Simulation summary

Crystal	Space group	Case	Theory	Remark	Result
tetragonal Pb₃BaCl₈	#139	-	r2SCAN+rVV10	-	energy above hull 35 meV/atom; cohesive energy 3.66 eV/atom; density 4.96 g/cm³; formation energy with spin-orbit coupling -1.737 eV/atom
ScAl3N4	Cm	Al on N's site, site 2a at 0.3 0 0.29, in the growth that favours it most	r2SCAN with HSE06 band edges	-	formation energy with Fermi level at valence band top (charge -2) 13.47 eV
platinum(111)/Cu₂CdSiS₄(010)	-	-	r2SCAN+rVV10	-	shortest distance across 2.30 Å; interface dipole 0.709 eV
rhombohedral LuGdO₃	#148	-	an estimate of Ce³⁺'s light (PBEsol ΔSCF and a learned potential's force constants)	-	estimated Stokes shift of Ce³⁺ 0.51 eV; estimated width of each of Ce³⁺'s two emission bands at 300 K 294 meV
tetragonal Rh₄La₂GeSb₃	#115	-	r²SCAN	-	log moment slope with log volume 2.53; hydrostatic bulk modulus 126 GPa
La2TiO5	Cmc21	(310) surface	r²SCAN	-	surface energy 0.84 J/m2
Ca5Zn2Bi5	C2/m	-	r2SCAN+rVV10	-	states at the Fermi level per eV per atom of its element (Ca 3d) 0.28; states at the Fermi level per eV per atom of its element (Zn 3d) 0.005; states at the Fermi level per eV per atom of its element (Bi 6s) 0.039; states at the Fermi level per eV per atom of its element (Bi 6p) 0.34
hexagonal Sn₃Cu₁₀	#176	Ag_Cu (site 1 of 4), 1-in-20 replacement	r²SCAN	-	lattice constant a 7.333 Å; lattice constant c 7.877 Å; mean distance from the doped site to its 6 nearest neighbours 2.682 Å; change in volume per atom 1.824 %
SrAlInSnO6	R3	+2% biaxial strain in the (11-20) plane	HLE16	-	calculated smallest direct gap 3.930 eV
cubic PdP₂	#205	-	r²SCAN	-	electron effective mass 0.16 m_e
orthorhombic PtZrY	#62	-	r²SCAN	-	resistivity times mean free path along worst axis 32.3 ×10⁻¹⁶ Ω m²
orthorhombic Ga₅In	#71	-	r²SCAN	-	permittivity at 633 nm (ε1) -39; permittivity at 633 nm (ε2) 31
CeSiO	R-3m	(10-14) surface	r²SCAN	on (10−14), N next to Ce, H to Ce and O	barrier to splitting adsorbed NH3 in r2SCAN 0.84 eV; barrier to splitting gaseous NH3 in r2SCAN 0.04 eV; transition-state energy for splitting NH3 in r2SCAN 0.036 eV
CaAg2US4	Cm	-	r²SCAN	-	nearest neighbours (U–S) 2.65 Å; nearest neighbours (Ag–S) 2.73 Å; nearest neighbours (Ca–S) 2.73 Å
a-Ti₀.₆₂Ta₀.₂₃Sc₀.₁Zr₀.₀₅O₂.₀₆	-	-	r2SCAN+rVV10	a learned potential made the glass	density 5.08 g/cm³
Cs3Ag2CdCl9	P-3m1	-	r2SCAN+rVV10	-	permittivity at 633 nm (ε1) 0.79; permittivity at 633 nm (ε2) 1.1